Simulation summary

At the HSE06 level, monoclinic NiWO4 (+2% biaxial strain in the (001) plane, other dimensions held) (remark: not the ground state) shows a calculated band gap of 3.78 eV. In experiments on unstrained NiWO4 (monoclinic wolframite, P2/c), the band gap is 3.0 eV (powder, 300 K, optical absorption).
At the HSE06 level, CsKPb2As2 (space group P3m1) shows a calculated band gap of 0.70 eV.
At the HSE06+D3 level, TlInP2Se6 (space group P-1) (remark: D3 may have made this false) shows a calculated band gap of 2.23 eV.
At the r²SCAN level, alpha-SnS (-2% biaxial strain in the (100) plane) shows a calculated band gap of 0.86 eV. In experiments on unstrained SnS (orthorhombic, Pnma), the band gap is 1.09 eV (300 K).
According to HSE06, KTlIn2Cl8 (space group I-4) has a calculated band gap of 4.62 eV.
At the HSE06 level, In4BiSb3 (space group P-43m) shows a calculated band gap of 0.00 eV.
At the TPSSh level, CsGaSe2 (space group Immm) (at 8 GPa) shows a calculated band gap of 2.55 eV.
At the HSE06 level, Li13AlSi2Te4 (space group P-4m2) shows a calculated band gap of 0.86 eV.
At the HSE06 level, Ti2BN (space group Cmcm) (+2.25% shear strain between [100] and [010]) shows a calculated band gap of 0.00 eV.
At the vdW-DF2 level, Ge5Se6 (space group R-3m) (on the lattice of Sn5Se6) shows a calculated band gap of 0.00 eV.
According to HISS, Mg2Sc2Pd3Pt9 (space group Cm) (Cm order with 42% unlike pairs) has a calculated band gap of 0.00 eV.
According to HSE12s, Pt2NiGa (space group P4/mmm) (+2.25% shear strain between [001] and [100]) has a calculated band gap of 0.00 eV.